Computed values

## antifluorite Na2Se (Fm-3m), +3% biaxial strain in the (001) plane
HSE06@PBE results
calculated smallest direct gap: 2.744 eV

## ZrSiO4 (F-43m)
DFT (PBE) results
calculated smallest direct gap: 4.960 eV

## GaP, (110) surface, 11.7-Å-thick slab
PBEsol+SOC results
calculated smallest direct gap: 1.706 eV
experimental value: bulk GaP (F-43m): smallest direct gap 2.9 eV (0 K)

## MgPbSe2 (R-3m)
hybrid DFT (HSE06) results
calculated smallest direct gap: 1.433 eV

## B2PSb (P-4m2), under 2 GPa pressure
PBEsol0 results
calculated smallest direct gap: 1.974 eV

## α-GeTe (R3m)
DFT (PBEsol) results
calculated smallest direct gap: 0.458 eV

## half-Heusler TiPtGe (F-43m)
r2SCAN+rVV10 results
calculated smallest direct gap: 1.990 eV

## beta-cristobalite SiO2 (I-42d)
DFT (PBE) results
calculated smallest direct gap: 5.940 eV
experimental value: SiO2 (P42/mnm): optical gap 8.75 eV (single crystal, 290 K, optical absorption threshold)

## CdHgTe2 (R3m)
hybrid DFT (HSE06) results
calculated smallest direct gap: 0.305 eV

## w-BN (P63mc)
hybrid DFT (HSE06) results
calculated smallest direct gap: 9.905 eV
experimental value: BN (hexagonal (layered), P63/mmc): smallest direct gap 6.42 eV (film, 300 K, photocurrent excitation spectroscopy)

## antifluorite Li2S (Fm-3m)
GW (G0W0@PBE) results
calculated smallest direct gap: 6.148 eV

## tetragonal PbTiO3 (P4mm), -0.8% biaxial strain in the (001) plane
DFT (r2SCAN) results
calculated smallest direct gap: 2.995 eV

## delafossite CuRhO2, under biaxial strain of -0.8% in the (0001) plane
hybrid DFT (HSE06) results
calculated smallest direct gap: 2.961 eV

## Y3InN4 (R-3m), -2.4% uniaxial strain along [0001], other dimensions held
DFT (r2SCAN) results
calculated smallest direct gap: 1.914 eV

## rock-salt PbSe (Fm-3m), +4.5% uniaxial strain along [001]
HSE06@PBE results
calculated smallest direct gap: 0.617 eV
experimental value: unstrained PbSe (rocksalt, Fm-3m): smallest direct gap 0.29 eV (300 K)

## CdHgSe2 (R3m)
hybrid DFT (HSE06) results
calculated smallest direct gap: 0.576 eV